At the HSE06 hybrid DFT level, trigonal Sc2InAl3N6 [P-3m1] shows a single-crystal elastic constant C33 of 534.4 GPa, a single-crystal elastic constant C44 of 143.2 GPa, a Poisson's ratio (Hill) of 0.229, a polycrystalline longitudinal sound velocity of 9.344 km/s, a speed of sound (shear waves, polycrystal) of 5.543 km/s and a Debye temperature from elastic constants of 849.1 K.
At the r2SCANh level, Cs2W3O9(TeO3) [P63] shows a single-crystal elastic constant C33 of 50.1 GPa, a single-crystal elastic constant C44 of 19.4 GPa and a single-crystal elastic constant C66 of 45.2 GPa.
At the DFT (PBEsol) level, tetragonal Hf4Ni3Zn [P4/mmm] shows a single-crystal elastic constant C33 of 190.8 GPa, a single-crystal elastic constant C44 of 48.13 GPa, a Poisson's ratio (Hill) of 0.363, a polycrystalline longitudinal sound velocity of 4.144 km/s, a speed of sound (shear waves, polycrystal) of 1.921 km/s and a Debye temperature from elastic constants of 255.9 K.
At the revPBE level, NdB6 [Pm-3m] shows a single-crystal elastic constant C33 of 448 GPa, a single-crystal elastic constant C44 of 63.5 GPa and a single-crystal elastic constant C66 of 63.5 GPa. In the lab, it shows a C44 of 59 GPa (single crystal, 200 K, ultrasonic).
According to revPBE+D3, α-As2Te3 [C2/m] has a single-crystal elastic constant C33 of 62.1 GPa, a single-crystal elastic constant C44 of 62.7 GPa and a single-crystal elastic constant C66 of 26.8 GPa.
At the PBE+U level, triclinic CuWO4 shows a single-crystal elastic constant C33 of 154 GPa, a single-crystal elastic constant C44 of 66.0 GPa and a single-crystal elastic constant C66 of 62.7 GPa.
According to revPBE, delafossite CoPdO2 has a single-crystal elastic constant C33 of 470 GPa, a single-crystal elastic constant C44 of 56.6 GPa and a single-crystal elastic constant C66 of 90.0 GPa.
At the DFT (PBEsol) level, trigonal Y2HfN3 [P-3m1] shows a single-crystal elastic constant C33 of 396.5 GPa, a single-crystal elastic constant C44 of 161.3 GPa, a Poisson's ratio (Hill) of 0.206, a polycrystalline longitudinal sound velocity of 6.968 km/s, a speed of sound (shear waves, polycrystal) of 4.239 km/s and a Debye temperature from elastic constants of 590.8 K.
At the r2SCAN meta-GGA level, CdGeCl6 [R-3] (on the lattice of CdSnCl6) shows a single-crystal elastic constant C33 of 50.00 GPa, a single-crystal elastic constant C44 of 13.35 GPa, a Poisson's ratio (Hill) of 0.216, a polycrystalline longitudinal sound velocity of 3.264 km/s, a speed of sound (shear waves, polycrystal) of 1.964 km/s and a Debye temperature from elastic constants of 221.1 K.
At the rVV10 level, tetragonal Cu2CrS4 [I-42m] shows a single-crystal elastic constant C33 of 35.22 GPa, a single-crystal elastic constant C44 of 11.35 GPa and a Poisson's ratio (Hill) of 0.262.
According to DFT (PBEsol), LaRhNiAl2 [P4/nmm] has a single-crystal elastic constant C33 of 157.4 GPa, a single-crystal elastic constant C44 of 31.84 GPa, a Poisson's ratio (Hill) of 0.356, a polycrystalline longitudinal sound velocity of 4.877 km/s, a speed of sound (shear waves, polycrystal) of 2.305 km/s and a Debye temperature from elastic constants of 296.1 K.
At the DFT (PBEsol) level, gamma-Sn3N4 shows a single-crystal elastic constant C33 of 264 GPa, a single-crystal elastic constant C44 of 130 GPa and a single-crystal elastic constant C66 of 130 GPa.
At the MS2 level, mullite-type BiMn2O5 shows a single-crystal elastic constant C33 of 293 GPa, a single-crystal elastic constant C44 of 83.9 GPa and a single-crystal elastic constant C66 of 71.5 GPa.
According to DFT-LDA, chalcopyrite CdGeAs2 [I-42d] has a single-crystal elastic constant C33 of 86.5 GPa, a single-crystal elastic constant C44 of 41.9 GPa and a single-crystal elastic constant C66 of 41.2 GPa. In experiments on CdGeAs2 (I-42d), the C33 is 86.6 GPa (single crystal), the C44 is 42.1 GPa (chalcopyrite, single crystal, 290 K, ultrasonic wave velocity) and the C66 is 40.8 GPa (tetragonal, single crystal, 298 K).
At the DFT (PBEsol) level, Ca2RhAuN [P4/mmm] shows a single-crystal elastic constant C33 of 364.6 GPa, a single-crystal elastic constant C44 of 33.96 GPa, a Drude ħω_p (rms average over x, y and z) of 4.958 eV, an intraband plasma frequency ω_p (E ∥ ab) of 3.000 eV, a Drude ħω_p (c-axis component) of 7.467 eV and a ρ_0λ averaged over transport directions of 14.19 10⁻¹⁶ Ω m².
According to vdW-DF2, AlB2-type ZrB2 [P6/mmm] has a single-crystal elastic constant C33 of 373 GPa, a single-crystal elastic constant C44 of 217 GPa and a single-crystal elastic constant C66 of 222 GPa. Measurements on it find a C33 of 436 GPa (hexagonal), a C44 of 247.5 GPa (single crystal, 300 K) and a C66 of 255.4 GPa (single crystal, 300 K, rectangular parallelepiped resonance).
At the N12 level, rhombohedral Ba2AuP [R3m] shows a single-crystal elastic constant C33 of 42.24 GPa, a single-crystal elastic constant C44 of 13.80 GPa, a Poisson's ratio (Hill) of 0.284, a polycrystalline longitudinal sound velocity of 2.729 km/s, a speed of sound (shear waves, polycrystal) of 1.499 km/s and a Debye temperature from elastic constants of 150.8 K.
At the HSE06+D3 level, cubic Ca3Fe2Si3O12 [Ia-3d] shows a single-crystal elastic constant C33 of 298 GPa, a single-crystal elastic constant C44 of 85.4 GPa and a single-crystal elastic constant C66 of 85.4 GPa. Experiment gives it a C44 of 85 GPa (andradite, garnet, single crystal, 298 K, 96 mol% andradite).
At the r2SCAN+rVV10 level, Ti2CS [P63/mmc] shows a single-crystal elastic constant C33 of 384 GPa, a single-crystal elastic constant C44 of 169 GPa and a single-crystal elastic constant C66 of 127 GPa.
According to DFT (PBE), rock-salt LaS has a single-crystal elastic constant C33 of 192 GPa, a single-crystal elastic constant C44 of 22.9 GPa and a single-crystal elastic constant C66 of 22.9 GPa.
At the HSE06 hybrid DFT level, LaRuIn5 [P4/mmm] shows a single-crystal elastic constant C33 of 128.0 GPa, a single-crystal elastic constant C44 of 48.49 GPa, a Poisson's ratio (Hill) of 0.245, a polycrystalline longitudinal sound velocity of 4.131 km/s, a speed of sound (shear waves, polycrystal) of 2.401 km/s and a Debye temperature from elastic constants of 274.6 K.
At the r2SCAN meta-GGA level, MoRu3Si2 [P4/mmm] shows a single-crystal elastic constant C33 of 464.0 GPa, a single-crystal elastic constant C44 of 118.0 GPa, a Poisson's ratio (Hill) of 0.297, a polycrystalline longitudinal sound velocity of 7.004 km/s, a speed of sound (shear waves, polycrystal) of 3.763 km/s and a Debye temperature from elastic constants of 530.7 K.
According to r2SCAN0, Nb2CAs MAX phase [P63/mmc] has a single-crystal elastic constant C33 of 429 GPa, a single-crystal elastic constant C44 of 193 GPa and a single-crystal elastic constant C66 of 139 GPa.
According to HSE06 hybrid DFT, PdH [Fm-3m] has a single-crystal elastic constant C33 of 217 GPa, a single-crystal elastic constant C44 of 70.1 GPa and a single-crystal elastic constant C66 of 70.1 GPa.
At the DFT (PBEsol) level, Hf4C2SiSn [P-6m2] shows a single-crystal elastic constant C33 of 286.9 GPa, a single-crystal elastic constant C44 of 117.8 GPa, a Poisson's ratio (Hill) of 0.234, a polycrystalline longitudinal sound velocity of 5.107 km/s, a speed of sound (shear waves, polycrystal) of 3.008 km/s and a Debye temperature from elastic constants of 393.5 K.
At the SCAN level, monoclinic Cu2GeS3 shows a single-crystal elastic constant C33 of 145 GPa, a single-crystal elastic constant C44 of 31.0 GPa and a single-crystal elastic constant C66 of 43.9 GPa.
According to DFT (PBEsol), tetragonal LiTaN2 [I-42d] has a single-crystal elastic constant C33 of 151.6 GPa, a single-crystal elastic constant C44 of 59.48 GPa, a Poisson's ratio (Hill) of 0.267, a polycrystalline longitudinal sound velocity of 4.445 km/s, a speed of sound (shear waves, polycrystal) of 2.505 km/s and a Debye temperature from elastic constants of 353.6 K.
At the HSE06 hybrid DFT level, InRu2Al3 [P4/mmm] shows a single-crystal elastic constant C33 of 131.3 GPa, a single-crystal elastic constant C44 of 80.72 GPa, a Poisson's ratio (Hill) of 0.264, a polycrystalline longitudinal sound velocity of 5.683 km/s, a speed of sound (shear waves, polycrystal) of 3.220 km/s and a Debye temperature from elastic constants of 431.9 K.
According to r2SCAN+D3, cubic MnV2O4 (remark: D3 may have made this false) has a single-crystal elastic constant C33 of 219 GPa, a single-crystal elastic constant C44 of 64.9 GPa and a single-crystal elastic constant C66 of 64.9 GPa.
At the rev-vdW-DF2 level, sapphire (Al2O3) shows a single-crystal elastic constant C33 of 464 GPa, a single-crystal elastic constant C44 of 140 GPa and a single-crystal elastic constant C66 of 156 GPa. In experiments on it, the C33 is 498 GPa (trigonal (-3m), single crystal), the C44 is 147 GPa (trigonal, single crystal, 298 K, adiabatic) and the C66 is 168 GPa (sapphire, single crystal).
At the B3LYP level, rhombohedral Bi [R-3m] shows a single-crystal elastic constant C33 of 7.0 GPa, a single-crystal elastic constant C44 of 3.8 GPa and a single-crystal elastic constant C66 of 19.6 GPa. In the lab, it shows a C33 of 38.1 GPa (single crystal, 300 K), a C44 of 10.8 GPa (single crystal) and a C66 of 19.41 GPa (290 K, ultrasonic pulse echo).
At the r2SCAN meta-GGA level, SrCd2Bi2 [P-3m1] shows a single-crystal elastic constant C33 of 58.12 GPa, a single-crystal elastic constant C44 of 10.26 GPa, a Poisson's ratio (Hill) of 0.315, a polycrystalline longitudinal sound velocity of 2.799 km/s, a speed of sound (shear waves, polycrystal) of 1.453 km/s and a Debye temperature from elastic constants of 151.4 K.